Simulation summary

Task: estimate the r2SCAN+rVV10 result for amorphous Ge<sub>27</sub>As<sub>19</sub>Te<sub>54</sub> (remark: a learned potential made the glass).
Answer: phonon heat capacity C<sub>v</sub>(500 K) in the harmonic approximation 0.240 kJ/(kg K) and phonon heat capacity C<sub>v</sub>(600 K) in the harmonic approximation 0.241 kJ/(kg K)

Task: estimate the PBEsol result for copper mercury tin sulfide (Cu<sub>2</sub>HgSnS<sub>4</sub>) (space group I-42m, #121).
Answer: lowest zone-center optical phonon frequency (negative if imaginary) 45.15 cm⁻¹

Q: What does MACE-MPA-0 (machine-learned potential) give for the point defect Ni<sub>Fe</sub> (next to 3 Fe and 5 Si) in iron silicide (Fe<sub>11</sub>Si<sub>5</sub>) (space group Pm-3m, #221) (1-in-22 replacement)?
A: The substitution energy is 0.00 eV.

Q: What does r2SCAN with HSE06's shift give for amorphous 90.5In<sub>2</sub>O<sub>3</sub>–9.5HfO<sub>2</sub> (mol%) (remark: a learned potential made the glass)?
A: The refractive index at a wavelength of 633 nm is 2.143.

Task: estimate the HSE06 + SOC result for holes in Cu<sub>2</sub>BeGeTe<sub>4</sub> (space group I-4, #82).
Answer: Seebeck coefficient at 600 K and a carrier concentration of 1e+18 cm⁻³ 465 μV/K, Seebeck coefficient at 600 K and a carrier concentration of 1e+19 cm⁻³ 320 μV/K, Seebeck coefficient at 600 K and a carrier concentration of 1e+20 cm⁻³ 154 μV/K and Seebeck coefficient at 600 K and a carrier concentration of 1e+21 cm⁻³ 58 μV/K

Q: What does r2SCAN give for Na<sub>2</sub>UTeO<sub>7</sub> (space group Ama2, #40) (remark: signs depend on the cell's orientation)?
A: The r<sub>13</sub> is -1.59 pm/V, the r<sub>51</sub> is -1.19 pm/V, the r<sub>42</sub> is 0.96 pm/V, the r<sub>33</sub> is -0.62 pm/V and the r<sub>23</sub> is 0.03 pm/V.

Task: estimate the r2SCAN+rVV10 result for GeAsSe (space group C2/m, #12).
Answer: F<sub>vib</sub>(50 K) 30 meV/atom, F<sub>vib</sub>(100 K) 25 meV/atom, F<sub>vib</sub>(200 K) 4 meV/atom, F<sub>vib</sub>(298 K) -28 meV/atom, F<sub>vib</sub>(600 K) -170 meV/atom and F<sub>vib</sub>(1000 K) -416 meV/atom

Task: estimate the PET-OMat-S (machine-learned potential) result for the Ca-Ni-Ga compound CaNi<sub>4</sub>Ga<sub>6</sub> (space group P-6m2, #187).
Answer: elastic stiffness constant C<sub>44</sub> 41.10 GPa, maximum zone-centre phonon frequency ω<sub>max</sub> of the modelled cell 233.0 cm⁻¹, ν<sub>H</sub> 0.347, aggregate compressional wave velocity V<sub>P</sub> 4.675 km s⁻¹, aggregate shear-wave velocity V<sub>S</sub> 2.262 km s⁻¹ and Debye temperature (elastic) 305.9 K

Q: What does r2SCAN+rVV10 give for YCu<sub>2</sub>Sb<sub>2</sub>O<sub>4</sub>Se<sub>2</sub> (space group I4/mmm, #139)?
A: The calculated energy gap including spin-orbit interaction is 0.00 eV.

Task: estimate the r2SCAN+rVV10 result for Tl2SnAs2Se6 (space group P-3).
Answer: ΔE<sub>f</sub> -0.34 eV/atom

Task: estimate the r2SCAN with HSE06 band edges result for the point defect Cl<sub>S</sub> in Sc<sub>2</sub>S<sub>3</sub> (discandium trisulfide) (space group P-1, #2) (2i site, fractional coordinates 0.35, 0.22, 0.38, growth regime where this defect forms most readily).
Answer: energy of formation for net charge +1 with the electron chemical potential at the VBM -1.38 eV and energy of formation for net charge 0 with the electron chemical potential at the VBM 0.81 eV

Q: What does r2SCAN+rVV10 give for LaAu<sub>3</sub>(CN)<sub>6</sub>·3H<sub>2</sub>O (space group P6<sub>3</sub>/mcm, #193)?
A: The ΔE<sub>f</sub> is -0.42 eV/atom.

Task: estimate the r2SCAN result for cesium silver calcium telluride (CsAgCaTe<sub>2</sub>) (space group I-4m2, #119).
Answer: lowest zone-center optical phonon frequency (negative if imaginary) 40.75 cm⁻¹, average ε<sub>∞</sub> 5.032, directionally averaged long-wavelength refractive index 2.243 and optical anisotropy Δn (n<sub>e</sub> − n<sub>o</sub>) -0.143

Task: estimate the r2SCAN with HSE06 band edges result for interstitial Se in Sc4SeS5 (space group C2/m) (in the growth that favours it most) (remark: further charges may be stable).
Answer: energy of defect formation with the Fermi level at the gap centre 1.36 eV

Q: What does optB86b-vdW give for PbHg2SeTe2 (space group Cm) (remark: doubtful: it includes the strain energy of another functional's geometry)?
A: The ΔE<sub>f</sub> is -0.09 eV/atom.

Task: estimate the PBEsol result for Ni5PtAl2 (space group I4/mmm).
Answer: cell volume per atom 11.6 A^3/atom

Task: estimate the r2SCAN + SOC result for conduction electrons in Al<sub>3</sub>O<sub>3</sub>N (space group R-3m, #166).
Answer: (PF/τ)_max (300 K) 2.6 ×10¹⁰ W/(m K² s), (PF/τ)_max (600 K) 7.1 ×10¹⁰ W/(m K² s) and (PF/τ)_max (900 K) 13 ×10¹⁰ W/(m K² s)

Q: What does r2SCAN+rVV10 with HSE06 band edges give for potassium copper niobium selenide (KCu<sub>2</sub>NbSe<sub>4</sub>) (space group Ama2, #40) (remark: only lower bounds)?
A: The p-type Fermi-level pinning energy relative to the valence band maximum is -0.26 eV and the n-type pinning energy below the conduction band minimum is 0.50 eV.

Task: estimate the r2SCAN result for the Mn-Rh-Pd-Al compound MnRhPdAl (space group I-4m2, #119).
Answer: average Bader volume of Mn 10.4 Å^3, average Bader volume of Rh 20.1 Å^3, average Bader volume of Pd 18.9 Å^3 and average Bader volume of Al 6.6 Å^3

Task: estimate the r2SCAN result for the Ta-Ni-Zn compound TaNi<sub>5</sub>Zn<sub>2</sub> (space group I4/mmm, #139).
Answer: intensity reflection coefficient at 450 nm 60 %, intensity reflection coefficient at 550 nm 67 %, intensity reflection coefficient at 633 nm 63 % and intensity reflection coefficient at 650 nm 61 %

Experimentally, unstrained Au9In4 (P-43m) has a volume of 18.34 Å³/atom (diffraction).
Q: What does PBEsol give for Au9In4 (space group P-43m) (+3% biaxial strain in the (001) plane)?
A: The cell volume per atom is 18.8 A^3/atom.

Task: estimate the r2SCAN result for the La-Ag-Zn compound LaAg<sub>2</sub>Zn<sub>3</sub> (space group P6/mmm, #191).
Answer: λ<sub>dip</sub> (reflectance) 390 nm and reflectance at the dip minimum 32 %

Task: estimate the r2SCAN result for the Hf-Pd-In compound HfPd<sub>5</sub>In<sub>4</sub> (space group P4/mmm, #123).
Answer: K<sub>0</sub> 132 GPa

Task: estimate the r2SCAN result for magnesium silver chloride (MgAgCl<sub>3</sub>) (space group R-3, #148) (under biaxial strain of +4.5% in the (0001) plane, other dimensions fixed).
Answer: calculated energy band gap 3.70 eV

Q: What does r2SCAN give for ordered Sr<sub>0.5</sub>Ca<sub>0.5</sub>Ir<sub>2</sub> (space group F-43m, #216)?
A: The calculated energy gap including spin-orbit interaction is 0.00 eV.

Q: What does PBEsol give for the Mg-La-Zn-In compound MgLaZn<sub>2</sub>In (space group F222, #22) (I-4m2-ordered)?
A: The cell volume per atom is 21.8 A^3/atom.

Q: What does r2SCAN+rVV10 give for Cs4In2S5 (space group P-1)?
A: The bulk modulus divided by modulus of rigidity is 2.59, the longitudinal acoustic velocity is 2.76 km s⁻¹, the transverse speed of sound is 1.39 km s⁻¹, the average speed of sound is 1.56 km s⁻¹, the Debye temperature is 143 K and the lower limit of lattice thermal conductivity is 0.29 W m⁻¹ K⁻¹.

Q: What does r2SCAN+U give for UMoO4 (space group Cmmm)?
A: The effective hole mass along the crystallographic c axis is 1.0 m0, the hole mass along the a-axis is 2.1 m0 and the b-axis hole effective mass is 3.1 m0.

Task: estimate the r2SCAN result for Au6ZnGa2 (space group C2/m).
Answer: D(E<sub>F</sub>) with spin-orbit interaction 0.27 per eV per atom

Q: What does r2SCAN give for gallium bismuth arsenide (Ga<sub>8</sub>BiAs<sub>7</sub>) (space group F-43m, #216)?
A: The K<sub>0</sub> is 67 GPa.

Task: estimate the HSE06 + SOC result for conduction electrons in SrTi<sub>4</sub>(PO<sub>4</sub>)<sub>6</sub> (space group R-3, #148) (remark: The electrons are so heavy that they may hop rather than move in bands, which the calculation assumes).
Answer: Seebeck coefficient at 600 K and a carrier concentration of 1e+18 cm⁻³ -853 μV/K, Seebeck coefficient at 600 K and a carrier concentration of 1e+19 cm⁻³ -654 μV/K, Seebeck coefficient at 600 K and a carrier concentration of 1e+20 cm⁻³ -456 μV/K and Seebeck coefficient at 600 K and a carrier concentration of 1e+21 cm⁻³ -258 μV/K

Task: estimate the r2SCAN+rVV10 result for strontium lanthanum selenide (SrLa<sub>3</sub>Se<sub>4</sub>) (space group Cmmm, #65).
Answer: K<sub>0</sub> 68 GPa